compound	symmetry	system	experimental value	theory	remark	result
defect chalcopyrite CdGa2Se4	I-4	-	volume 25.28 Å³/atom (diffraction)	DFT (LDA)	-	volume per atom 24.4 Å³/atom
Fe2CoB	Pna21	-	-	DFT-PBE	-	theoretical density 7.78 g cm⁻³; E_hull (compound itself excluded from the hull) 14 meV per atom; cohesive energy per atom 5.50 eV atom⁻¹; electronic density of states at the Fermi level N(E_F) 0.57 per eV per atom
PtY	Cmcm, orthorhombic	-	-	DFT-PBEsol	-	ρ(300 K) for 8 nm × 8 nm wire 18.9 uOhm cm
GeSi2Sn	Pmm2, orthorhombic	(001) plane strained biaxially by +2.25%, remaining dimensions unchanged	-	GFN1-xTB (tight binding)	-	lowest optical phonon frequency at Γ (imaginary shown as negative) 68.63 1/cm
SrMgBiH	P-3m1	-	-	DFT-PBEsol	-	theoretical density 5.41 g cm⁻³
BeF5Na3	Fm-3m, cubic	-	-	a learned potential, harmonic, on a structure that the potential relaxed and DFT didn't	-	lowest Γ-point optical phonon frequency from a machine-learned potential (negative if imaginary) -45 1/cm; ω_max(Γ) (MLIP, no LO-TO splitting) 872 1/cm; lowest vibrational wavenumber among modes that double the unit cell (machine-learned force field, negative when imaginary) -22 1/cm; MLIP minimum phonon frequency ω_min (negative if imaginary, otherwise 0) -45 1/cm; highest phonon wavenumber calculated with a machine-learning force field 941 1/cm
Ga2PSb	I-42d, tetragonal	-	-	PET-OMAD-S (machine-learned potential)	-	Voigt–Reuss–Hill shear modulus 37.13 GPa; Young's modulus (Voigt–Reuss–Hill average) 93.16 GPa; second-order elastic constant C11 97.36 GPa; second-order elastic constant C12 44.77 GPa; second-order elastic constant C13 47.41 GPa; second-order elastic constant C33 95.27 GPa
fluorite-type BaF2	-	-	band gap 10.6 eV	HSE06@PBE	-	calculated energy band gap 8.96 eV
BiCs2F6Tl	R-3, rhombohedral	-	-	DFT-HSE06	-	calculated energy band gap 4.07 eV
Au2K7Li3	Amm2, orthorhombic	-	-	DFT-r2SCAN	-	theoretical density 1.90 g cm⁻³; E_hull (compound itself excluded from the hull) 65 meV per atom; cohesive energy per atom 1.60 eV atom⁻¹; electronic density of states at the Fermi level N(E_F) 0.53 per eV per atom
TiS2	-	sheet, two layers, parallel, S over Ti	-	LDA (VWN)	doubtful	density of states N(E) averaged over approximately E_F ± 0.2 eV 0.167 states/eV per atom
NaS4YZr	P2/m, monoclinic	-	-	DFT-r2SCAN	-	volume per atom 24.2 Å³/atom
AsFeLiO5	P-1, triclinic	-	-	r2SCAN+U	-	net spin moment 0.00 μB/atom
Mo3O12Sc2	Ia-3d, cubic	-	-	DFT-r2SCAN	without LO-TO splitting	ω_max(Γ) 981 1/cm
AlCuNi	P3m1, trigonal	-	-	DFT-r2SCAN	-	K_0 152 GPa
InAlSe2	I-4m2	-	-	DFT-r2SCAN	-	theoretical density 4.80 g cm⁻³; E_hull (compound itself excluded from the hull) 125 meV per atom; cohesive energy per atom 3.48 eV atom⁻¹
C15 LaPt2	-	-	-	DFT-PBEsol	without LO-TO splitting	ω_max(Γ) 208 1/cm
AlInSb2	P-4m2, tetragonal	at 4 gigapascals	-	HSE06@PBE	-	calculated energy band gap 1.32 eV
AlSb with 33% AlAs, doped with 10^18.2 cm⁻³ Zn, grown at 750 °C with anion share 0.5	-	-	-	HSE (33% exact exchange) with PBEsol spin-orbit shift	-	acceptor energy level 0.0572 eV
GaN2Sc	P3m1, trigonal	-	-	DFT-HSE06	-	calculated energy band gap 3.76 eV
LuSBr	Pbcn	-	-	r2SCAN+D4	-	formation enthalpy -2.22 eV atom⁻¹
F6GaKRb2	Fm-3m, cubic	-	-	DFT (LDA)	-	centroid of the occupied Rb p-projected density of states -6.56 eV; energy gap from the top of the Rb p band up to the bottom of the F p band 3.46 eV
Sr2VO(PO4)2	Cc	-	-	r2SCAN+U	the magnetic order is undecided	net spin moment 0.07 μB/atom
Cu2NaP2Sc	P-3m1, trigonal	-	-	DFT-r2SCAN	-	formation enthalpy -0.79 eV atom⁻¹
AgGaSe2	P3221	-	AgGaSe2 (chalcopyrite, I-42d): band gap 1.8 eV (298 K, direct)	DFT-HSE06	-	calculated energy band gap 1.60 eV
CaO6Ta2	R32, rhombohedral	-	-	DFT-r2SCAN	-	theoretical density 7.03 g cm⁻³; E_hull (compound itself excluded from the hull) 80 meV per atom; cohesive energy per atom 7.07 eV atom⁻¹
rock-salt MgS	Fm-3m, cubic	-	-	DFT-PBEsol	-	m_e* 0.35 m₀
β-Sn	I41/amd	-1.6% biaxial strain in the (001) plane	unstrained Sn (β-Sn, I41/amd): highest zone-centre phonon 132.5 cm⁻¹ (Γ5 mode, neutron scattering)	DFT-PBEsol	without LO-TO splitting	ω_max(Γ) 144 1/cm
AlCoO6Y2	P21/c, monoclinic	-	-	DFT-PBE	-	calculated E_g^dir 0.45 eV
BiInSe3	R3m	-	-	r2SCAN with spin-orbit coupling	-	single-axis share of the spin texture at the conduction band minimum in r²SCAN 50 %; CB-edge spin splitting Δ_c from r2SCAN 144 meV; uniaxial share of the spin texture around the valence band maximum, calculated with r2SCAN 50 %; r2SCAN spin splitting at the valence band maximum 136 meV; r2SCAN k-linear spin-splitting coefficient at the CBM 1.63 eV Å
AlAu2Hf	Fm-3m, cubic	-	-	DFT (LDA)	-	volume per atom 16.9 Å³/atom
BaBi2Rb4	R3m, rhombohedral	-	-	DFT-HSE06	-	calculated energy band gap 0.65 eV